r2SCAN shifted to the HSE06 gap run on NaBeH3 in P2_1/c, No. 14 finished: refractive index at long wavelengths = 1.62, electronic permittivity = 2.61, refractive index at 589 nm = 1.64, birefringence at long wavelengths = 0.047, birefringence at 589 nm = 0.054, Abbe number = 31
DFT-r2SCAN run on CaBi2O5 in C2/c, No. 15 finished: mean Bader basin volume (Ca) = 12.4 Å³, mean Bader basin volume (Bi) = 17.2 Å³, mean Bader basin volume (O) = 17.6 Å³
DFT-PBEsol run on CsKRbLaI6 in R3, No. 146 finished: elastic constant C44 = 2.96 GPa, highest zone-centre vibration of the computed cell = 134.4 cm⁻¹, energy of mixing from CsRb2LaI6 and CsK2LaI6 in the R3 structure = -1.222 meV/atom, Poisson's ratio (Hill average) = 0.367, longitudinal speed of sound in a polycrystal = 1.691 km/s, transverse speed of sound in a polycrystal = 0.774 km/s
HSE06+SOC run on Al2GeTe in I-42d, No. 122, conduction electrons finished: highest power factor over relaxation time (300 K) = 9.4 ×10¹⁰ W/(m K² s), highest power factor over relaxation time (600 K) = 26 ×10¹⁰ W/(m K² s), highest power factor over relaxation time (900 K) = 60 ×10¹⁰ W/(m K² s)
HSEsol+SOC run on chalcopyrite zinc germanium phosphide in I-42d, No. 122, +0.5% biaxial strain in the (110) plane (remark: without LO-TO splitting) finished: highest zone-center phonon = 407 cm⁻¹; vs expt.: unstrained ZnGeP2 (I-42d): highest zone-centre phonon 399 cm⁻¹ (optical phonon spectroscopy)
DFT-r2SCAN run on Zn5Al in Amm2, No. 38 finished: interband ε2 (0.5 eV) = 71, interband ε2 (0.75 eV) = 33, interband ε2 (1 eV) = 27, interband ε2 (1.25 eV) = 46, interband ε2 (1.5 eV) = 71, interband ε2 (2 eV) = 49
r2SCAN with HSE06 band edges run on Cd4ZnS5 in R3m, S vacancy, site 3a at 0 0 0.45, in the growth that favours it most (remark: further charges may be stable) finished: formation energy with Fermi level at valence band top (charge +2) = -1.46 eV, formation energy with Fermi level at valence band top (charge 0) = 1.67 eV
DFT-HSE06 run on CuPdCl4 in P-1 finished: theoretical band gap = 2.4 eV
rVV10 run on CS2 in P42/mnm finished: volume = 26 Å³ per atom
r2SCAN+rVV10 run on Ba3LaS4 in P2/c finished: vibrational free energy (50 K) = 26 meV/atom, vibrational free energy (100 K) = 21 meV/atom, vibrational free energy (200 K) = -1 meV/atom, vibrational free energy (298 K) = -35 meV/atom, vibrational free energy (600 K) = -181 meV/atom, vibrational free energy (1000 K) = -434 meV/atom
DFT-r2SCAN run on LiAgF5 in I-4, No. 82 finished: colour CIELAB (L*) = 70, colour CIELAB (a*) = 0.00, colour CIELAB (b*) = 4, colour CIELAB (C*) = 4
DFT-r2SCAN run on Y2PtSi3 in Imm2, No. 44 finished: interband ε2 (0.5 eV) = 41, interband ε2 (0.75 eV) = 28, interband ε2 (1 eV) = 30, interband ε2 (1.25 eV) = 24, interband ε2 (1.5 eV) = 22, interband ε2 (2 eV) = 13
DFT-r2SCAN run on Ca2PdGa3 in Fmmm finished: volume = 21 Å³ per atom
DFT-r2SCAN run on Pm6TeO12 in R-3, No. 148 (remark: 4f levels left out) finished: energy above hull = 0.0 meV/atom, density = 6.95 g/cm³, formation energy with spin-orbit coupling = -3.250 eV/atom
DFT-PBEsol run on SrSbO2Cl in P21/m, (010) surface, 4.2 Å film finished: surface energy = 0.4 J/m²
DFT-r2SCAN run on BiCu6O8 in Fm-3m, No. 225 finished: theoretical band gap = 0.1 eV
DFT-r2SCAN run on WMo4Al in C2/m finished: plasma frequency = 3.59 eV, rms Fermi velocity = 3.89 ×10⁵ m/s, resistivity times mean free path = 16.0 ×10⁻¹⁶ Ω m², lowest plasma frequency = 3.43 eV, highest plasma frequency = 3.80 eV, resistivity times mean free path along best axis = 15.0 ×10⁻¹⁶ Ω m²
r2SCAN+rVV10 run on LiGa(NH2)4 in P2_1/c, No. 14 finished: energy above hull = 0.0 meV/atom, cohesive energy = 3.52 eV/atom, density = 2.01 g/cm³
DFT-HSE06 run on tellurite (tellurium dioxide), substitutional nitrogen impurity at the oxygen site, site 8c at 0.14 0.17 0.97 finished: transition level above valence band (+1/0) = 0.95 eV, transition level below conduction band (+1/0) = 2.34 eV, transition level above valence band (0/-1) = 0.98 eV, transition level below conduction band (0/-1) = 2.31 eV
DFT-r2SCAN run on Hf2NiIr3Si4 in P-4m2 finished: volume = 15 Å³ per atom
mBEEF run on ZrV3Mo2N6 in P3m1, No. 156, substitutional chromium impurity at the molybdenum site (site 1 of 2), 16.7% Cr finished: density of states within about 0.4 eV of the Fermi level = 0.532 states/eV per atom
MACE-MPA-0 (machine-learned potential) run on TaV2Si6 in C222, No. 21 finished: lowest optical phonon at the zone centre (negative if imaginary) = 153.0 cm⁻¹
DFT-HSE06 run on K2Tl3NpS6 in C2/m, No. 12 finished: theoretical least direct gap = 1.73 eV, theoretical band gap with spin-orbit coupling = 1.31 eV, theoretical least direct gap with spin-orbit coupling = 1.37 eV
r2SCAN+rVV10 with HSE06 band edges run on Ba2GeTe2Se2 in P2_1/m, No. 11, tellurium-on-selenium antisite finished: unpaired electrons (charge +1) = 1, unpaired electrons (charge 0) = 0.00